Q: What does r2SCAN+rVV10 give for KPuGeSe4 (P21)?
A: The Pu magnetic moment is 4.86 μB.

Task: estimate the r2SCAN + SOC result for Mg2TeS (R3m).
Answer: intrinsic charge-carrier density (n_i, 900 K) 3.8e+14 cm^-3

Q: What does r2SCAN give for ScNi2RuC (No. 123)?
A: The Drude plasma frequency is 3.69 eV, the square root of the mean-square Fermi velocity is 3.74 ×10⁵ m/s, the ρλ is 14.0 ×10⁻¹⁶ Ω m², the minimum plasma energy ħω_p is 3.04 eV, the max. plasma freq. is 4.73 eV and the resistivity scaling figure of merit ρλ for the best axis is 8.43 ×10⁻¹⁶ Ω m².

Task: estimate the r2SCAN+rVV10 result for TiNb3Se8 (No. 164).
Answer: R(589 nm) 25.77 %, index of refraction at 589 nm 1.868, optical extinction coefficient at a wavelength of 589 nm 1.357, index of refraction at 193 nm 1.486 and optical extinction coefficient at a wavelength of 193 nm 1.760

Task: estimate the HSE12s result for ordered Sr0.75Ca0.25H2 (No. 139).
Answer: min. optical phonon freq. at Γ (imag. as negative) 118.9 cm⁻¹

Task: estimate the r2SCAN+rVV10 result for TiRh3Bi12 (No. 148).
Answer: modulus of rigidity (G) 32 GPa and tensile modulus 84 GPa

Task: estimate the r2SCAN+rVV10 result for Ag2MgCl5 (No. 12).
Answer: avg. Bader vol. (Ag) 20.0 Å³, avg. Bader vol. (Mg) 5.3 Å³ and avg. Bader vol. (Cl) 28.0 Å³

Task: estimate the HSE06 result for the (01-1) surface of Y4Zr3O12 (P-1) (ending in 2 O over O, from the bulk band edges).
Answer: conduction band minimum below the vacuum level 1.6 eV

Q: What does r2SCAN give for Zr5Pd3 (No. 47)?
A: The V/N is 20 Å³/atom.

Q: What does r2SCAN+rVV10 give for C24H16N2 (No. 2)?
A: The V/N is 10 Å³/atom.
Experimentally, it has a volume of 10.53 Å³/atom (293 K, diffraction).

Task: estimate the PET-OMat-S (machine-learned potential) result for UPt4Cd (F-43m) (remark: not the ground state).
Answer: G_VRH 77.79 GPa, isotropic Young's modulus in the Voigt–Reuss–Hill (VRH) scheme 202.1 GPa, stiffness matrix element C11 239.5 GPa, stiffness matrix element C12 131.4 GPa, stiffness matrix element C44 99.32 GPa and isotropic Poisson ratio (VRH) 0.299

Task: estimate the r2SCAN+rVV10 result for RbNpCl5 (C2/c).
Answer: V/N 31 Å³/atom

Q: What does HSE06 give for interstitial H in Sr3W2O9 (C2/c)?
A: The trap level E_t − E_v (+/0) is 3.84 eV, the trap depth E_c − E_t (+/0) is 0.46 eV, the trap level E_t − E_v (0/−) is 3.98 eV and the trap depth E_c − E_t (0/−) is 0.32 eV.

Q: What does PBEsol give for ordered Mg0.5Zn0.5O (No. 141)?
A: The min. optical phonon freq. at Γ (imag. as negative) is 157.1 cm⁻¹, the lattice thermal conductivity (κ_xx + κ_yy + κ_zz)/3 at 300 K is 14.05 W/mK, the lattice thermal conductivity perpendicular to the c axis at 300 K is 14.48 W/mK and the direction-averaged lattice contribution to the thermal conductivity at 300 K with every element isotopically pure is 14.22 W/mK.

Q: What does r2SCAN+rVV10 give for BaAgSbSe3 (C2/c)?
A: The EFG V_zz (Ba) is -2.57 ×10²¹ V/m², the asymmetry parameter η of the Ba EFG tensor is 0.91, the magnitude of the Ba quadrupole coupling constant is 14.7 MHz, the highest nuclear quadrupole resonance frequency of barium is 8.30 MHz, the EFG V_zz (Sb) is -22.4 ×10²¹ V/m² and the asymmetry parameter η of the Sb EFG tensor is 0.23.

Task: estimate the r2SCAN+rVV10 result for Sr5P2O2 (No. 123).
Answer: modulus of rigidity (G) 28 GPa and tensile modulus 72 GPa

Task: estimate the r2SCAN result for Co2N (dicobalt nitride) (No. 58).
Answer: elastic tensor component C11 284 GPa, elastic tensor component C12 163 GPa, elastic tensor component C13 139 GPa, elastic tensor component C22 313 GPa, elastic tensor component C23 139 GPa and elastic tensor component C33 314 GPa

Task: estimate the r2SCAN+U shifted to the HSE06 gap result for Na2TlMoF6 (No. 14).
Answer: long-wavelength limit of the optical refractive index n_∞ 1.63, ε_∞ 2.64, index of refraction at 589 nm 1.65, long-wavelength Δn 0.018, birefringence at a wavelength of 589 nm 0.023 and Abbe no. 29

Q: What does HSE06 give for Sr2Co2O5 (No. 8)?
A: The computed minimum direct band gap is 3.54 eV.

Task: estimate the r2SCAN result for monoclinic Ga2S3 (Cc) (at 300 K).
Answer: Λ_median of heat-carrying phonons 88 nm, median phonon group velocity (heat-carrying modes) 2.5 km/s and median τ of heat-carrying phonons 33 ps

Q: What does r2SCAN give for Bi3TcO7 (P21)?
A: The V/N is 14 Å³/atom.

Task: estimate the r2SCAN result for Lu2WO6 (No. 13).
Answer: percentage change in lattice constant a for a volume change of 1% 0.35, Δb/b (%) per 1% ΔV/V 0.28 and percent change in lattice parameter c per 1% change in volume 0.33

Task: estimate the PBEsol result for HfGeO4 (C2221).
Answer: min. optical phonon freq. at Γ (imag. as negative) -33.03 cm⁻¹, relative permittivity ε_r (electronic contribution, averaged over directions) 2.299 and directionally averaged long-wavelength refractive index 1.516

Task: estimate the r2SCAN result for LaAgTa2O7 (No. 119).
Answer: hole Fröhlich coupling constant 9.08 and average longitudinal optical (LO) phonon energy 58 meV